Simulation summary

Formula & Space group & System & Theory & Remark & Surface ionization potential (IP) [eV] & experiment \\
\hline
Ba5Ru2O11 & C2/c & (110) surface plane, Ba (out of Ba3Ru2) termination above O, half a layer of O, 2 O, Ba2Ru2 (out of Ba3Ru2) and 2 O, from the bulk band edges & HSE06 & - & 4.3 & - \\
BaSrSi & Pnma & (001) surface, ending in Ba over Si, from the bulk band edges & r2SCAN & - & 1.9 & - \\
GeS & P4/nmm & (103) surface, ending in S over Ge and S, from the bulk band edges & r2SCAN+rVV10 & - & 4.6 & GeS (orthorhombic layered, Pnma): surface ionisation energy 5.74 eV (XPS) \\
TiLaO3 & C2/m & (001) surface plane, 11.7 Å thick & HSE06 & - & 2.7 & - \\
W2AgYO8 & C2/m & (110) surface plane, O termination above O and YAgO2, from the bulk band edges & HSE06 & - & 7.5 & - \\
ZnCd4Se2Te3 & R3m & (11-20) surface plane, 6.6 Å thick & PBEsol & - & 5.4 & - \\
ZnBa3ON2 & P4/mmm & (100) surface plane, half a layer of Ba2O termination above BaZnN2, from the bulk band edges & HSE06 & The ionisation energy lies outside the usual range, so it may be wrong & 1.8 & - \\
InKRb2F6 & Fm-3m & (100) surface plane & r2SCAN & - & 6.9 & - \\
InNaK2Sb2 & Cmce & (010) surface plane, K termination above Sb, from the bulk band edges & r2SCAN+rVV10 & - & 2.6 & - \\
Al3Fe & P4_2/mnm & (101) surface plane, half a layer of Al termination above Fe, from the bulk band edges & HSE06 & - & 4.7 & - \\
GaSr3P3 & Cmce & (100) surface plane, 2 Sr termination above 2 P, from the bulk band edges & HSE06 & - & 3.6 & - \\
YSe2 & P2_1/c & (100) surface plane, Se termination above Y, from the bulk band edges & r2SCAN & - & 5.3 & - \\